Within DFT (PBEsol), zinc-blende ZnO (-2.4% [110] uniaxial strain) is found to have a minimum optical phonon frequency ω_min at the Γ point (imaginary modes negative) of 381.5 cm-1.

Within r²SCAN + spin-orbit coupling, Cd2Sn2SbAs3 (C2) (remark: The undoped crystal's own electrons and holes change the coefficient by 10 μV/K or more up to 10¹⁹ per cm³ at 300 K, up to 10¹⁹ at 600 K and up to 10²⁰ at 900 K, and the second set's often at heavier doping and lower temperature too. Those values, of which some even have their sign reversed, hang on the gap, and on giving electrons and holes the same relaxation time. r2SCAN usually makes a gap too narrow. HSE06 gives these bands a gap of 0.11 eV) is found to have an undoped electrical conductivity normalised by relaxation time τ (third principal axis, 300 K) of 0.32 ×10¹⁸ per Ω m s, an undoped electrical conductivity normalised by relaxation time τ (third principal axis, 600 K) of 1.0 ×10¹⁸ per Ω m s and an undoped electrical conductivity normalised by relaxation time τ (third principal axis, 900 K) of 1.9 ×10¹⁸ per Ω m s.

Within r²SCAN+rVV10, FrMgAuS2 (Cmme) is found to have a formation energy relative to the convex hull of 0.0 meV per atom, a density of 6.21 g/cm3 and a formation energy with SOC of -1.189 eV/atom.

Within r2SCAN meta-GGA, La4FeSi (P-1) is found to have a density of 6.00 g/cm3.

Sr2ZrGeO6 (I4/m) was studied in SCAN, where its density equals 5.84 g/cm3.

Within r²SCAN + spin-orbit coupling, MnZn15 (P-6m2) is found to have a μ₀M_spin of 0.17 T.

I-42d CuGaSe2(110) with a Pm-3m CuAu3(110) overlayer was studied in r²SCAN+rVV10, where its shortest interatomic distance across the interface equals 2.31 angstrom and its interface dipole equals -0.09 eV.

Within r²SCAN+rVV10, ZnTeI (C2/m) is found to have a Vzz at the I nucleus of -39.6 ×10²¹ V/m², an I-site field-gradient asymmetry parameter of 0.10, an I quadrupolar coupling constant CQ (absolute value) of 659 MHz and an I NQR frequency ν_NQR (highest line) of 197 MHz.

Within r2SCAN meta-GGA, HoAl3C3 (P6_3/mmc) is found to have a mean Bader atomic volume of holmium of 13.6 Å3, a mean Bader atomic volume of aluminum of 4.5 Å3 and a mean Bader atomic volume of carbon of 19.9 Å3.

Within r2SCAN meta-GGA, Zr2NS (P6_3/mmc) (in the unit cell of Zr2CS) is found to have an avg. NN distance rNN of 2.408 angstrom and a mean bond length between the N site and its 6 nearest neighbours of 2.303 angstrom.

Electron carriers in CaGa2O4 (Pna2_1) was studied in HSE06 + spin-orbit coupling, where its absolute Seebeck coefficient S(T = 600 K) at doping level N = 1e+18 cm⁻³ equals -457 μV K⁻¹, its absolute Seebeck coefficient S(T = 600 K) at doping level N = 1e+19 cm⁻³ equals -263 μV K⁻¹ and its absolute Seebeck coefficient S(T = 600 K) at doping level N = 1e+20 cm⁻³ equals -100 μV K⁻¹.

MnPd9In2 (P4/mmm) was studied in r2SCAN meta-GGA, where its stiffness matrix element C11 equals 194 GPa, its stiffness matrix element C12 equals 142 GPa, its stiffness matrix element C13 equals 147 GPa, its stiffness matrix element C33 equals 192 GPa, its stiffness matrix element C44 equals 74.0 GPa and its stiffness matrix element C66 equals 69.7 GPa.

Within r2SCAN meta-GGA, ScIn3O6 (P1) is found to have a calculated bandgap energy of 2.2 eV.

Fm-3m Al(100) on top of Fm-3m RbI(100) was studied in r²SCAN+rVV10 with HSE06 band edges (remark: this method failed a lab check: a barrier's change between two metals on one substrate), where its electron injection barrier equals 2.37 eV and its hole injection barrier equals 2.24 eV.

RuCo2Ni2RhAl6 (Pmm2) was studied in r2SCAN meta-GGA, where its mean bond length at the Rh site for 14-fold coordination equals 2.712 angstrom.

Within HSE06 + spin-orbit coupling, electron carriers in CuSiAsS (R3m) is found to have a maximum power factor per unit relaxation time (PF/τ) for Seebeck magnitudes ≥ 100 μV/K at 600 K of 49 ×10¹⁰ W/(m K² s).

CsRbAu2Se2 (Amm2) was studied in r²SCAN+rVV10, where its average Bader charge of Cs equals 0.78 e, its average Bader charge of Rb equals 0.82 e, its average Bader charge of Au equals -0.17 e and its average Bader charge of Se equals -0.63 e.

Within r²SCAN+rVV10, Th6Sb3AsP2 (C2/m) is found to have an average Bader charge of Th of 1.76 e, an average Bader charge of Sb of -1.58 e, an average Bader charge of As of -1.83 e and an average Bader charge of P of -2.00 e.

Within HSE06 hybrid DFT, NaBiHf2O6 (Imm2) is found to have a minimum optical phonon frequency ω_min at the Γ point (imaginary modes negative) of 32.98 cm-1.

Within r²SCAN+rVV10, Ba3U2PuS9 (C2/m) is found to have a magnetic moment of 0.5 μ_B/atom.

Li on Ga's site in K2LiGaF6 (Fm-3m) (in the growth that favours it most) was studied in r²SCAN with HSE06 band edges (remark: further charges may be stable), where its formation energy at the VBM for charge state -1 equals 3.27 eV and its formation energy at the VBM for charge state -2 equals 7.52 eV.

TaNbZn2 (P4/mmm) was studied in r2SCAN meta-GGA, where its plasma energy ħω_p equals 5.65 eV, its root-mean-square Fermi velocity equals 6.88 ×10⁵ m/s, its bulk resistivity × electron mean free path equals 11.0 ×10⁻¹⁶ Ω m², its lowest plasma frequency ωp equals 3.50 eV, its maximum Drude plasma frequency equals 6.47 eV and its product of bulk resistivity and mean free path (ρ0λ) along the optimal axis equals 8.65 ×10⁻¹⁶ Ω m².

Ru2Sb2O7 (Fd-3m) was studied in r2SCAN meta-GGA, where its oxygen 2p occupation number per atom equals 4.9 and its normalized first moment of the occupied O 2p projected density of states about the VBM equals -4.97 eV.

NiAs2O6 (P-31m) was studied in HSE06 hybrid DFT, where its phonon mean free path at 50% cumulative lattice thermal conductivity at 300 K (BTE, HSE06) equals 50.0 nm and its Γ_4ph/Γ_total of heat-carrying modes (300 K, BTE, HSE06) equals 5.0 %.

Within r2SCAN meta-GGA, SrIr2As2 (I4/mmm) is found to have an average DOS within approximately ±0.2 eV of the Fermi level of 0.402 states/eV per atom, an arithmetic mean of the Voigt and Reuss shear moduli of 25.55 GPa, a Hill Young's modulus EH of 70.64 GPa, an elastic stiffness constant C11 of 208.4 GPa, an elastic stiffness constant C12 of 94.44 GPa and an elastic stiffness constant C13 of 61.12 GPa.

MgCuIn (I4mm) was studied in DFT (PBEsol), where its formation energy from the elements equals 0.0 eV/atom.

Within r²SCAN+rVV10, CeHoSi (I4/mmm) is found to have an elongation of the Wulff polyhedron of 1, an equilibrium crystal shape (ECS) flatness of 1.03, a weighted surface energy γ̄ (Wulff shape) of 1.25 J m-2, an E_f of a 5 nm nanoparticle of -0.426 eV/atom, a Wulff crystal sphericity of 0.92 and a proportion of the equilibrium crystal habit covered by {001} faces of 21.4 %.

Fm-3m SnTe(110) with a P-31m PbSb2O6(10-11) overlayer was studied in r²SCAN+rVV10, where its ideal work of separation equals 0.66 J m-2, its shortest interatomic distance across the interface equals 2.08 angstrom and its interface dipole equals 0.38 eV.

Measurements on Ac2O3 (P-3m1) at ambient pressure find a volume of 18.16 Å³/atom (diffraction). Within DFT (PBEsol), Ac2O3 (P-3m1) (at p = 4 GPa) is found to have an average volume per atom of 17 A^3/atom.

Fm-3m Cu(110) on top of I-42d CuBSe2(110) was studied in r²SCAN+rVV10 with HSE06 band edges (remark: this method failed a lab check: a barrier's change between two metals on one substrate), where its electron injection barrier equals 1.64 eV and its hole injection barrier equals 0.71 eV.

CsCr3F9 (P6/mmm) was studied in r²SCAN+U, where its transport spin polarization equals 100 %.

Within r2SCAN meta-GGA, Fe2Co4GaSi(01-15) surface (R-3m) is found to have a γ_surf of 2.6 J m-2.